| Formula | Symmetry | Case | Method | Remark | Result | measured |
|---|---|---|---|---|---|---|
| Ti5Fe4Ni | No. 123 | - | r2SCAN + SOC | - | orbital contribution to the Ni magnetic moment with spins oriented along the a axis 0.023 μB | - |
| Hf2PdZn2 | No. 127 | - | r2SCAN | - | N(EF) with SOC 0.58 per eV per atom | - |
| BaInVF6 | P3m1 | - | r2SCAN+U | - | upper bound on the polarization switching barrier 271 meV atom⁻¹ | - |
| BaIn4Ge2 | No. 136 | - | r2SCAN | - | principal EFG component Vzz at the Ba site -2.57 ×10²¹ V/m²; η of the EFG at Ba 0.14; size of the Ba NMR quadrupolar coupling CQ 14.7 MHz; highest Ba NQR frequency 7.36 MHz; principal EFG component Vzz at the In site -4.18 ×10²¹ V/m²; η of the EFG at In 0.14 | - |
| TlInSiF6 | No. 156 | - | HSE06 | - | computed VBM–CBM gap 4.99 eV | - |
| Ca6Sb2AsP | P21/c | Fe on Ca's site, site 4e at 0.37 0.05 0.25, in the growth that favours it most | r2SCAN+rVV10 with HSE06 band edges | - | E_form at the VBM (q = +3) 1.44 eV; E_form at the VBM (q = +2) 1.23 eV; E_form at the VBM (q = +1) 1.29 eV; E_form at the VBM (q = 0) 2.01 eV; E_form at the VBM (q = -1) 3.49 eV; E_form at the VBM (q = -2) 5.60 eV | - |
| Ti3Ru2 | No. 123 | - | r2SCAN | - | unit cell dimension a 3.064 Å; c 15.90 Å; mass per unit volume 7.688 g/cm³; average distance from each atom to its closest neighbor 2.667 Å; shortest interatomic distance 2.637 Å | - |
| NpRh2Ge2 | No. 139 | - | r2SCAN | - | Np-site μ_spin magnitude (incl. SOC) 3.63 μB; total spin magnetic moment with spin-orbit coupling 4.01 μB per formula unit | - |
| Pt5Cu2Ge | No. 55 | - | r2SCAN | - | color coordinate L* 82; CIELAB red-green coordinate a* 0.00; b* coordinate in CIELAB colour space 6; CIE 1976 a,b chroma 6 | - |
| CoTaTe4 | Pmn21 | - | r2SCAN+rVV10 | - | Drude plasma frequency 0.97 eV; RMS Fermi velocity 2.58 ×10⁵ m/s; figure of merit ρ0λ 150 ×10⁻¹⁶ Ω m²; minimum plasma frequency 0.67 eV; maximum plasma frequency 1.29 eV; resistivity–mean free path product along the best axis 84.4 ×10⁻¹⁶ Ω m² | - |
| Mn7Ti(PO4)12 | No. 1 | - | r2SCAN+U | - | enthalpy of formation -2.14 eV/atom | - |
| MoSi2-type Ti2Pd | I4/mmm | +0.75% biaxial strain in the (110) plane | HSE06 | - | lowest Γ-point phonon frequency excluding acoustic modes (imaginary reported as negative) 143.9 cm⁻¹ | - |
| La3BiO7 | No. 63 | (110) face, terminated by a half-occupied layer of O over 2 O and La, from the bulk band edges | r2SCAN | - | surface ionization potential 5.55 eV | - |
| Tl2BiGaO4 | Pmn21 | - | r2SCAN + SOC | - | valence-band spin-splitting energy 0.00 meV; valence-band linear Rashba/Dresselhaus spin-splitting coefficient 0.11 eV Å; conduction-band spin splitting 4 meV | - |
| W4O7 | No. 227 | temperature: 300 | r2SCAN+U | without scattering by spins | largest principal value of the r2SCAN+U BTE lattice thermal conductivity tensor at 300 K 20.19 W/(m·K); κl,avg (300 K, isotopically pure, BTE, r²SCAN+U) 20.41 W/(m·K); BTE-calculated LTC along the a axis at 300 K using r2SCAN+U 20.19 W/(m·K); r2SCAN+U phonon thermal conductivity in the b direction at 300 K from the Boltzmann transport equation 20.19 W/(m·K); r²SCAN+U Boltzmann transport lattice thermal conductivity κ_lat along [001] at 300 K 20.19 W/(m·K) | - |
| Pb2Mn(BO3)2 | No. 12 | - | r2SCAN+U | - | convex hull distance ΔE_hull 24 meV atom⁻¹; mass per unit volume 7.20 g/cm³; formation energy with SOC -2.028 eV/atom | - |
| V2Ru3Pd3 | No. 47 | - | r2SCAN | - | computed VBM–CBM gap 0.00 eV | - |
| Ca4Ga2Sn5 | P2/m | - | r2SCAN | - | computed electronic band gap Eg with SOC included 0.00 eV | - |
| Sr4Zr4O11 | No. 1 | Y substituting for Zr (site 4 of 4), 1-in-8 replacement | r2SCAN | - | substitutional energy -0.37 eV | - |
| Li2O | Fm-3m | +0.8% biaxial strain in the (110) plane | r2SCAN-L | - | atomic volume 8.0 Å^3/atom | unstrained Li2O (Fm-3m): volume 8.22 Å³/atom (diffraction) |
| ordered Ba0.5Sr0.5Pd | No. 38 | - | r2SCAN | - | Re(ε) at 633 nm 1.6; imaginary part of the dielectric constant at a wavelength of 633 nm 9.8 | - |
| orthorhombic strontium pyroniobate (010)/cubic magnesium germanide (110) | - | - | r2SCAN+rVV10 | - | work per unit area to separate the interface into two free surfaces 0.602 J/m^2; shortest nearest-neighbour distance across the interface 1.99 Å; interface dipole -1.57 eV | - |
| C20H23N3O6S2 | P1 | - | r2SCAN+rVV10 | - | shortest H–O distance 0.97 Å; shortest C–H distance 1.08 Å; shortest O–N distance 1.23 Å; shortest C–N distance 1.34 Å; closest C–C contact distance 1.37 Å; shortest O–S distance 1.46 Å | - |
| an amorphous solid of 12.1% Na2O, 13.5% K2O, 15.9% BaO, 4.3% Al2O3, 54.2% P2O5 by moles | - | - | r2SCAN+rVV10 | a learned potential made the glass | dens. 2.85 g/cm³ | - |
| NbS4 | No. 15 | H at an interstitial site, defect formation energy minimized over growth conditions | r2SCAN+rVV10 with HSE06 band edges | - | E_form at the VBM (q = +1) 1.48 eV; E_form at the VBM (q = 0) 1.38 eV; E_form at the VBM (q = -1) 1.62 eV | - |
| Sr2RuGa | No. 160 | - | HSE06 | - | lowest Γ-point phonon frequency excluding acoustic modes (imaginary reported as negative) 70.74 cm⁻¹ | - |
| YZn11Ga | No. 12 | - | r2SCAN | - | ε2^inter(3 eV) 18; ε2^inter(5 eV) 4.4 | - |
| VSbF5 | No. 15 | - | r2SCAN+U | - | density-of-states mass of conduction electrons 3.8 m0; effective density of states for electrons at T = 300 K 1.9e+20 cm^-3; E(next same-spin CB) − E(lowest CB) 0.67 eV; mdh* 41 m0; NV (300 K) 6.5e+21 cm^-3; energy separation to the next valence band of the same spin 0.18 eV | - |
| majindeite (Mg2Mo3O8) | - | - | HSE06 + SOC | - | Seebeck coefficient at zero doping and 900 K with 1/τ(E) ∝ DOS(E) -582 μV K⁻¹ | - |
| perovskite YTiO3 | No. 62 | - | PBEsol+U | - | wavenumber ν̃ of the most intense IR line 425 cm⁻¹; maximum IR mode intensity 802 km/mol; sum of IR intensities 4866 km/mol; highest polar LO phonon frequency 684 cm⁻¹ | - |
| R-3m KLaTe2(01-12) on I-42m Zr3GeO8(101) | - | - | r2SCAN+rVV10 | - | shortest nearest-neighbour distance across the interface 2.19 Å | - |
| InAl5PAs5 | No. 156 | Sn substituting for In, 1-in-4 replacement | r2SCAN | doubtful: the moment doesn't fit the electron count, so bands are partly filled on this k-mesh | M_tot per cell 0.556 μB; largest single-site spin moment (m_max) 0.083 μB | - |